DFT results

Within DFT-r2SCAN, TiRhAl₂ in P4/mmm is found to have a phonon-limited resistivity at 300 K of 23 μΩ cm.
BeZnS₂ in P-4m2 was studied in PET-OMAD-S (machine-learned potential), where its lowest optical phonon at the zone centre (negative if imaginary) equals 145.6 cm⁻¹, its mean lattice thermal conductivity at 300 K equals 30.36 W/(m K), its lattice thermal conductivity across the c axis at 300 K equals 34.54 W/(m K), its lattice thermal conductivity along the c axis at 300 K equals 22.01 W/(m K) and its mean lattice thermal conductivity at 300 K with a single isotope of each element equals 33.92 W/(m K).
Within MACE-MPA-0 (machine-learned potential), Ni3PdIn2 in P-6m2 is found to have a lowest optical phonon at the zone centre (negative if imaginary) of 11.22 cm⁻¹.
When Rh2O3 (III, Pbca) is measured, the band gap is 1.2 eV. Within G₀W₀@r²SCAN, Rh₂O₃ in C2/m (start: r²SCAN) is found to have a least direct gap by G0W0 from r2SCAN of 1.79 eV and an excess of the least direct gap over the band gap by G0W0 from r2SCAN of 0.02 eV.
Within DFT (LDA), InBPAs in R3m (remark: without LO-TO splitting) is found to have a highest zone-center phonon of 849 cm⁻¹.
CaYPdCu in P4/nmm was studied in DFT-r2SCAN, where its density equals 5.71 g/cm³, its cohesive energy equals 4.02 eV/atom and its states at Fermi level equals 0.587 per eV per atom.
Experimentally, SrS (Fm-3m) has a band gap of 4.1 eV. Within HSE06@PBE, rock-salt SrS in Fm-3m is found to have a theoretical band gap of 3.5 eV.
Within LDA, CoSi2 on Si, type B, doped to 2.05 × 10²⁰ cm⁻³ is found to have a work of separation of 3.24 J/m², a Fermi level's depth in the slab's own bands of 0.00 eV, a log10 of the n-type contact resistivity of -8.77 Ω cm² and a log10 of the p-type contact resistivity of -8.93 Ω cm².